Simulation summary

trigonal Ga2AlN3 (P3m1) by DFT (PBEsol) → length of lattice vector a 3.154 Å, cell length c 7.725 Å, density 5.200 g/cm^3, average distance from each atom to its closest neighbor 1.919 Å, smallest first-neighbour distance of nitrogen 1.889 Å, distance from N to its farthest first-shell neighbor 1.960 Å
β-HgS (F-43m) by DFT (PBEsol) → length of lattice vector a 5.883 Å, density 7.590 g/cm^3, average distance from each atom to its closest neighbor 2.547 Å, average nearest-neighbor distance around Hg (CN = 4) 2.547 Å [experiment: a = 5.852 Å (sphalerite, 298 K), density = 7.73 g/cm³ (cubic, black, 293 K)]
orthorhombic In3Ga2P3As2 (Imm2), under biaxial strain of -1.5% in the (010) plane by DFT-LDA → length of lattice vector a 3.986 Å, unit-cell parameter b 4.090 Å, cell length c 28.36 Å, density 5.221 g/cm^3, average distance from each atom to its closest neighbor 2.433 Å, smallest first-neighbour distance of arsenic 2.414 Å
orthorhombic Pt3In3Sn2 (Pmm2), under biaxial strain of +0.5% in the (100) plane by DFT (PBE) (remark: doubtful: the k-mesh, or the interpolation on it, may be too coarse) → length of lattice vector a 3.012 Å, unit-cell parameter b 8.668 Å, cell length c 7.124 Å, density 10.42 g/cm^3, average distance from each atom to its closest neighbor 2.798 Å, smallest first-neighbour distance of indium 2.781 Å
wurtzite InN, under biaxial strain of -1.5% in the (0001) plane by DFT (PBEsol) → length of lattice vector a 3.478 Å, cell length c 5.771 Å, density 7.077 g/cm^3, average distance from each atom to its closest neighbor 2.138 Å, smallest first-neighbour distance of nitrogen 2.138 Å, distance from N to its farthest first-shell neighbor 2.152 Å [experiment: InN (hexagonal, P63mc): a = 3.548 Å (unstrained); unstrained InN (P63mc): density = 6.81 g/cm³ (298 K)]
cubic YAuPb (F-43m) by DFT (PBEsol) → length of lattice vector a 6.736 Å, density 10.72 g/cm^3, average distance from each atom to its closest neighbor 2.917 Å [experiment: a = 6.729 Å (MgAgAs type, X-ray powder diffraction)]
hexagonal Na3Sb (P6_3/mmc), at 1.5 gigapascals by DFT (r2SCAN) → length of lattice vector a 5.218 Å, cell length c 9.262 Å, density 2.900 g/cm^3, average distance from each atom to its closest neighbor 3.045 Å, smallest first-neighbour distance of antimony 3.013 Å, distance from Sb to its farthest first-shell neighbor 3.383 Å [experiment: Na3Sb (Na3As type, P63/mmc) at ambient pressure: a = 5.355, c = 9.496 Å, density = 2.67 g/cm³]
cubic ZrCu2Cd (Fm-3m) by DFT (PBE) → length of lattice vector a 6.416 Å, density 8.318 g/cm^3, average distance from each atom to its closest neighbor 2.778 Å
rhombohedral InSb3Se3Te3 (R3m), Sn_{Sb} defect (site 2 of 3), x_Sn = 8.33% by PBE+D3(BJ) → length of lattice vector a 4.154 Å, cell length c 56.88 Å, average distance from the impurity site to the 6 nearest atoms 2.967 Å, volume change per atom -0.300 %
rhombohedral AlBNAs (R3m) by DFT (PBEsol) → length of lattice vector a 3.252 Å, cell length c 16.26 Å, density 4.240 g/cm^3, average distance from each atom to its closest neighbor 1.791 Å, smallest first-neighbour distance of aluminum 1.956 Å, distance from Al to its farthest first-shell neighbor 1.956 Å
SrZn2Sb2 (P-3m1), +1.5% biaxial strain in the (0001) plane by DFT (r2SCAN) → length of lattice vector a 4.575 Å, cell length c 7.655 Å, density 5.528 g/cm^3, average distance from each atom to its closest neighbor 2.860 Å, smallest first-neighbour distance of strontium 3.363 Å, distance from Sr to its farthest first-shell neighbor 3.363 Å [experiment: unstrained SrZn2Sb2 (P-3m1): a = 4.503, c = 7.721 Å (polycrystal)]
fluorite CaF2 by DFT (PBEsol) → length of lattice vector a 5.425 Å, density 3.248 g/cm^3, average distance from each atom to its closest neighbor 2.349 Å [experiment: a = 5.46 Å (host lattice for dilute Eu2+ doping), density = 3.2 g/cm³ (fluorite, colorless)]
WMoSe3Te (P3m1) by rev-vdW-DF2 → length of lattice vector a 3.361 Å, cell length c 13.29 Å, density 8.229 g/cm^3, average distance from each atom to its closest neighbor 2.579 Å
rock-salt NbC by DFT (PBEsol) → length of lattice vector a 4.450 Å, density 7.908 g/cm^3, average distance from each atom to its closest neighbor 2.225 Å, smallest first-neighbour distance of niobium 2.225 Å, distance from Nb to its farthest first-shell neighbor 2.225 Å [experiment: a = 4.5 Å (fcc), density = 7.82 g/cm³ (face-centred cubic)]
orthorhombic Ti2SiGe (Pmmm) by DFT (PBE) → length of lattice vector a 3.667 Å, unit-cell parameter b 3.793 Å, cell length c 4.444 Å
SrAgP (P63/mmc) by DFT (PBEsol) → length of lattice vector a 4.353 Å, cell length c 8.242 Å, density 5.560 g/cm^3, average distance from each atom to its closest neighbor 2.759 Å [experiment: a = 4.409 Å (X-ray diffraction)]